Computed values

| formula | space group | case | functional | remark | result | lab value |
|---|---|---|---|---|---|---|
| GaAl3P2Sb2(11-20) surface | R3m | 6.2-Å-thick slab | PBE | - | surface energy γ 0.57 J m-2 | - |
| Mo-Co-Ni compound Mo2CoNi | Pmmm | - | PBE | - | density of states within about 0.2 eV of the Fermi energy 0.772 states/eV per atom; mean Fermi velocity ⟨v_F⟩ 3.548 10⁵ m/s | - |
| lithium lanthanum antimonide (Li3La3Sb4) | R-3m | - | r²SCAN | - | ρ 5.47 g/cm3; formation energy with respect to competing phases 0 meV/atom; cohesion energy 3.91 eV/atom | - |
| Li3Fe2Si2O8 | P1 | - | r²SCAN+U | - | heat of formation -2.42 eV/atom | - |
| lithium lead oxide (Li6Pb2O5) | C2/m | - | r²SCAN | - | magnetization M 0.00 Bohr magnetons per atom | - |
| yttrium osmium boride (YOs3B2) | P6/mmm | - | r²SCAN | - | ρ 14.16 g/cm3; formation energy with respect to competing phases 81 meV/atom; cohesion energy 7.18 eV/atom; N(E_F) 0.47 per eV per atom | - |
| Ge2SeS | P21/m | - | r²SCAN | - | ion-clamped dielectric constant (r²SCAN) 11.82 | - |
| Ba-Pt-Sn-Bi compound BaPtSn2Bi | I4mm | - | LDA | - | heat of formation -0.67 eV/atom | - |
| Ti-Ir-Zn-Sn compound Ti2Ir2ZnSn2 | I-42d | - | HSE06 | - | theoretical bandgap energy 1.23 eV | - |
| A15 Ta3Si | Pm-3n | - | PET-OMAD-S (machine-learned potential) | - | lowest optical-branch frequency at the BZ center (negative for an imaginary mode) 85.67 1/cm | - |
| gallium selenide (GaSe) | - | 2D sheet | PBEsol+D3(BJ) | - | VBM depth below vacuum 5.88 eV | - |
| rubidium platinum oxide (Rb2PtO2) | Immm | NSP calculation | r²SCAN | - | average volume per atom 19.0 Å3/atom | - |
| cobalt nickel phosphide (CoNi2P) | I-4 | - | PBE | - | heat of formation -0.42 eV/atom | - |
| Pd3W4Se4S10 | C2 | - | optB86b-vdW | - | theoretical lowest direct bandgap 0.62 eV | - |
| sodium aluminum silicide (NaAlSi) | P4/nmm | - | PBE | - | magnetization M 0.00 Bohr magnetons per atom | - |
| Mo2Sb3BO12 | C2/c | - | r²SCAN | - | theoretical Kane parameter E_p for the transition across the lowest direct bandgap 0.10 eV | - |
| Sr-Au-Bi compound SrAuBi | P6_3mc | - | PBE | - | ρ 8.96 g/cm3; formation energy with respect to competing phases -72 meV/atom; cohesion energy 3.14 eV/atom; N(E_F) 0.05 per eV per atom | - |
| Li-doped CuGaS2 (10^19 cm⁻³) grown at 950 °C with an anion share of 1 and a Cu share of 1 | - | - | VASP (PBEsol) | a lower limit | log₁₀ of the solubility C_sol in cm⁻³ 21.50 | - |
| BaFCl | P4/nmm | constrained to the SrFCl lattice | PBEsol | - | electron effective mass m* 0.49 m_0 | - |
| indium aluminum antimonide (In2AlSb3) | I-4m2 | constrained to the Ga2AlSb3 lattice | GLLB-SC | - | theoretical bandgap energy 1.53 eV | - |
| cesium nickel telluride (CsNi2Te2) | I4/mmm | - | r²SCAN | - | ρ 6.20 g/cm3; formation energy with respect to competing phases 50 meV/atom; cohesion energy 3.37 eV/atom; N(E_F) 0.74 per eV per atom | - |
| Li2MnO2F | C2/m | - | r²SCAN+U | - | site magnetic moment (max.) 3.30 μ_B; spontaneous magnetization 0.00 T; FM stabilisation energy against the most favourable competing order -60 meV per magnetic atom | - |
| surface terminated by HO–Si–NH–Si(O)–Cl dimers | - | - | PBE | - | combined strain and steric hindrance energy 0.53 eV per dimer | - |
| Ti-W-Ru compound TiWRu2 | P4/mmm | biaxial ε_∥ = -1.5%, (001) plane | r²SCAN | - | average volume per atom 14.4 Å3/atom | - |
| Y-Ag compound YAg2 | I4/mmm | constrained to the ScAg2 lattice | PBEsol | without LO-TO splitting | maximum zone-center phonon frequency (no LO-TO splitting) 217 1/cm | - |
| Ta-W-Co compound TaWCo6 | P-6m2 | - | PBEsol | - | density of states within about 0.2 eV of the Fermi energy 0.950 states/eV per atom; Voigt–Reuss–Hill shear modulus 149.3 GPa; Young's modulus (Voigt–Reuss–Hill average) 383.3 GPa; single-crystal elastic constant C11 503.8 GPa; single-crystal elastic constant C12 204.1 GPa; single-crystal elastic constant C13 171.0 GPa | - |
| ordered HgSe0.25Te0.75 | P-4m2 | - | Stillinger-Weber (force field) | - | Voigt–Reuss–Hill shear modulus 15.21 GPa; Young's modulus (Voigt–Reuss–Hill average) 40.96 GPa; single-crystal elastic constant C11 66.60 GPa; single-crystal elastic constant C12 29.76 GPa; single-crystal elastic constant C13 36.85 GPa; single-crystal elastic constant C33 59.38 GPa | - |
| NiAs-type TiAs | - | - | PBEsol | - | ρ 5.948 g/cm3; mean distance to the closest neighbouring atom 2.579 angstrom; cell length a 3.613 angstrom; cell parameter along the c axis 6.065 angstrom; average distance from the As site to its 6 nearest neighbors 2.579 angstrom | a = 3.64, c = 6.15 Å (β, NiAs type) |
| beryllium tungsten nitride (Be3WN4) | P6_3mc | - | r²SCAN | - | ion-clamped dielectric constant (r²SCAN) 5.72 | - |
| Pb2HgO2Cl2 | C2/m | - | HSE06+D3 | - | theoretical bandgap energy 3.13 eV | - |
| vanadium oxide (VO2) | Pmma | - | a learned potential, on a structure that the potential relaxed and DFT didn't | - | mean atomic volume of the structure optimised with a machine-learned potential and not with DFT 24.29 Å3/atom; formation energy from a machine-learning potential on its own relaxed structure without DFT relaxation -2.334 eV/atom; MLIP energy above competing phases (MLIP-relaxed structure, no DFT relaxation) 152 meV/atom | V2O4 (lenoblite): formation enthalpy -1435 kJ/mol, or -2.479 eV/atom (298 K); VO2 (P21/c): volume 9.84 Å³/atom (diffraction) |
| LuCmO3 | Pnma | - | HSE06 | - | theoretical bandgap energy 5.37 eV | - |